Q: What does r2SCAN give for Ti₄Pd₄Zn (space group I4/mmm, No. 139)?
A: The formation energy is -0.47 eV per atom.

Q: What does MACE-MPA-0 (machine-learned potential) give for In₂SnS₄ (space group Cmcm, No. 63)?
A: The formation energy is -0.48 eV per atom.

Q: What does r²SCAN+U give for Ba₆Y₂Fe₄O₁₅ (space group P2/c, No. 13)?
A: The formation energy is -2.77 eV per atom.

Task: estimate the RPA@r²SCAN result for Zr₂WAu (space group P4/mmm, No. 123).
Answer: formation energy -0.22 eV per atom

Q: What does r2SCAN give for Hf₄InSnC₂ (space group P6̄m2, No. 187)?
A: The formation energy is -0.83 eV per atom.

Q: What does SevenNet-l3i5 (machine-learned potential) give for Cu₄S (space group P4̄2₁c, No. 114) (remark: doubtful)?
A: The formation energy is 0.10 eV per atom.

Q: What does PBE+D3 give for LiEuPSe4 (space group Ama2)?
A: The formation energy is -0.92 eV per atom.

Task: estimate the r2SCAN result for Au₉InBi₂ (space group P1̄, No. 2).
Answer: formation energy 0.00 eV per atom

Task: estimate the OFR2 result for SrCaAlGa (space group F4̄3m, No. 216).
Answer: formation energy -0.26 eV per atom

Q: What does r2SCAN give for K₂Ti₂Sn₂O₇ (space group P3̄m1, No. 164)?
A: The formation energy is -2.47 eV per atom.

Task: estimate the r2SCAN result for Mg2RhIr (space group Cm).
Answer: formation energy -0.40 eV per atom

Task: estimate the r2SCAN result for YMgAgCd (space group F4̄3m, No. 216).
Answer: formation energy -0.32 eV per atom

Q: What does r²SCAN+D4 give for VO₂F·H₂O (space group Pc, No. 7)?
A: The formation energy is -2.00 eV per atom.

Task: estimate the HSE06 result for Cu3TaTe2S2 (space group Cmm2).
Answer: formation energy -0.58 eV per atom

Task: estimate the r²SCAN+rVV10 result for PdC (space group P1, No. 1).
Answer: formation energy 0.07 eV per atom

Q: What does r2SCAN give for YIn₅ (space group Cmmm, No. 65)?
A: The formation energy is -0.28 eV per atom.

Task: estimate the r2SCAN result for Ca₁₁Ga₇ (space group Fm3̄m, No. 225).
Answer: formation energy -0.44 eV per atom

Q: What does r²SCAN+rVV10 give for BiGaO₂(CO₃) (space group P2₁/c, No. 14)?
A: The formation energy is -1.68 eV per atom.

Q: What does r2SCAN give for K3YOs2O9 (space group P-3m1)?
A: The formation energy is -1.92 eV per atom.

Task: estimate the HSE06 result for MgTaPtAu (space group P4mm, No. 99) (1 + 1 superlattice) (remark: doubtful: it includes the strain energy of another functional's geometry).
Answer: formation energy -0.54 eV per atom

Q: What does r2SCAN give for MgTi₅Rh₆ (space group Immm, No. 71)?
A: The formation energy is -0.79 eV per atom.

Task: estimate the LAK result for HfMo₂ (space group Fd3̄m, No. 227).
Answer: formation energy -0.16 eV per atom
In experiments on it, the formation enthalpy is -19.2 kJ/mol (powder, high-temperature direct synthesis calorimetry).

Task: estimate the r2SCAN result for Ga₆As₅N (space group P31m, No. 157).
Answer: formation energy -0.39 eV per atom

Q: What does OFR2 give for Sc2TiO (space group P63/mmc)?
A: The formation energy is -1.49 eV per atom.

Task: estimate the r2SCAN result for FeNiP (space group P-62m).
Answer: formation energy -0.42 eV per atom

Q: What does LDA give for CaMgY₂O₈ (space group Cm, No. 8) (remark: doubtful: it includes the strain energy of another functional's geometry)?
A: The formation energy is -2.82 eV per atom.

Q: What does r2SCAN give for AgZnSb (space group Aem2)?
A: The formation energy is 0.01 eV per atom.

Task: estimate the RPBE result for CeNi₂Al₃ (space group P6/mmm, No. 191).
Answer: formation energy -0.60 eV per atom

Q: What does r²SCAN+U give for Mn₃CrO₆ (space group R3̄, No. 148)?
A: The formation energy is -2.06 eV per atom.

Task: estimate the r2SCAN result for Na₂SiSeO₆ (space group R3, No. 146).
Answer: formation energy -1.76 eV per atom

Task: estimate the r2SCAN result for Sc₂ZrGa (space group Pmma, No. 51).
Answer: formation energy -0.32 eV per atom

Q: What does r²SCAN+rVV10 give for Ag₅InCl₁₂ (space group P1̄, No. 2)?
A: The formation energy is -0.77 eV per atom.